Calculated properties

Sc5Ni2Pt (I4/mcm)
functional: r²SCAN
E_hull: 20 meV/atom
cohesive energy (E_coh): 5.01 eV per atom
density of states at the Fermi energy: 1.15 per eV per atom
γ_band: 21.76 mJ/(mol K²)
D_calc: 5.96 g cm⁻³
spin-orbit-corrected formation energy per atom: -0.617 eV per atom

CaMg2Au (Cmcm, #63)
functional: r²SCAN
E_hull: 0.0 meV/atom
cohesive energy (E_coh): 2.76 eV per atom
density of states at the Fermi energy: 0.46 per eV per atom
γ_band: 4.36 mJ/(mol K²)
D_calc: 4.97 g cm⁻³
spin-orbit-corrected formation energy per atom: -0.542 eV per atom

cinnabar (HgS) (P3221)
functional: GGA-PBEsol
wavenumber of the lowest-lying optical phonon at the Brillouin zone centre (negative if imaginary): 30.96 cm^-1
mean linear expansion coefficient α at 300 K: 24.39 10⁻⁶/K
α_⊥c(300 K): 24.52 10⁻⁶/K
linear thermal expansion coefficient parallel to the c axis at 300 K: 24.14 10⁻⁶/K
Grüneisen γ(300 K): 0.959
isobaric heat capacity at 300 K: 47.78 J/(mol K)
experiment: linear thermal expansion coefficient = 21.17 10⁻⁶/K (cinnabar, along c, 298 K), linear thermal expansion coefficient = 17.78 10⁻⁶/K (cinnabar, in the basal plane, 298 K), heat capacity = 48.4 J/(mol K) (298.15 K, evaluated compilation)

PdP3 (Im-3, #204)
functional: r²SCAN
heat capacity at constant pressure (T = 300 K): 88.4 J/(mol K)
specific heat capacity at 300 K: 0.443 J/(g K)
electronic contribution to the heat capacity: 1.2 J/(mol K)

V2FeB2 (P4/mbm, #127)
functional: r2SCAN, harmonic, at constant volume
lattice specific heat at 298 K in the harmonic approximation (r2SCAN): 90.5 J/(mol K)

4H-SiC (P6_3mc, #186)
functional: r²SCAN
V(300 K): 10.42 Å3/atom
density ρ at T = 300 K: 3.19 g cm⁻³
static-lattice bulk modulus: 228 GPa
bulk modulus of elasticity at 0 K: 222 GPa
bulk modulus of elasticity at 300 K: 221 GPa
heat capacity at constant pressure (T = 300 K): 26.8 J/(mol K)
experiment: density = 3.21 g/cm³ (4H), bulk modulus = 220 GPa (4H, 300 K), heat capacity = 28 J/(mol K) (4H); SiC (27-layer polytype, R3m): volume = 10.34 Å³/atom (diffraction)

LaCuSn (P6_3/mmc, #194)
functional: r²SCAN
E_hull: 0.0 meV/atom
cohesive energy (E_coh): 4.36 eV per atom
density of states at the Fermi energy: 0.17 per eV per atom
γ_band: 1.20 mJ/(mol K²)
D_calc: 7.06 g cm⁻³
spin-orbit-corrected formation energy per atom: -0.670 eV per atom

NaLiB2N2H10 (P-1)
functional: r²SCAN
isochoric molar heat capacity at 50 K: 29 J/(mol K)
isochoric molar heat capacity at 100 K: 74 J/(mol K)
isochoric molar heat capacity at 200 K: 128 J/(mol K)
isochoric molar heat capacity at 298 K: 166 J/(mol K)
isochoric molar heat capacity at 600 K: 251 J/(mol K)
isochoric molar heat capacity at 1000 K: 310 J/(mol K)

Na6BaHg2 (P4/mmm, #123)
functional: r²SCAN
E_hull: 19 meV/atom
cohesive energy (E_coh): 1.23 eV per atom
density of states at the Fermi energy: 0.61 per eV per atom
γ_band: 13.05 mJ/(mol K²)
D_calc: 3.65 g cm⁻³
spin-orbit-corrected formation energy per atom: -0.200 eV per atom

Ba2ScZrO6 (Fm-3m)
functional: r²SCAN
E_hull: 50 meV/atom
cohesive energy (E_coh): 6.41 eV per atom
density of states at the Fermi energy: 0.42 per eV per atom
γ_band: 9.9 mJ/(mol K²)
D_calc: 5.70 g cm⁻³

rock-salt VN
functional: r²SCAN
vib. entropy (50 K): 0.8 J/(mol K)
vib. entropy (100 K): 6.4 J/(mol K)
vib. entropy (200 K): 21.2 J/(mol K)
vib. entropy (298 K): 34.8 J/(mol K)
vib. entropy (600 K): 64.8 J/(mol K)
vib. entropy (1000 K): 89.0 J/(mol K)
experiment: standard entropy = 37.3 J/(mol K) (298 K)

Ba2CaNbO6 (Fm-3m, #225)
functional: r²SCAN
E_hull: 90 meV/atom
cohesive energy (E_coh): 5.94 eV per atom
density of states at the Fermi energy: 0.47 per eV per atom
γ_band: 11.2 mJ/(mol K²)
D_calc: 5.43 g cm⁻³